Calculated properties

| Compound | Symmetry | Case | observed | Theory | Volume [Å³ per atom] |
|---|---|---|---|---|---|
| monoclinic NbS2Br2 | C2/m | - | - | r2SCAN+D3(BJ) | 24 |
| monoclinic tungsten dioxide | - | - | volume = 11.09 Å³/atom (diffraction) | r2SCAN+U | 11 |
| cubic perovskite BaNbO3 | - | at 10 gigapascals | BaNbO3 (Pm-3m) at ambient pressure: volume = 13.18 Å³/atom (diffraction) | PBEsol | 13 |
| trigonal KLiAl2I8 | P-3 | - | - | r2SCAN+rVV10 | 39 |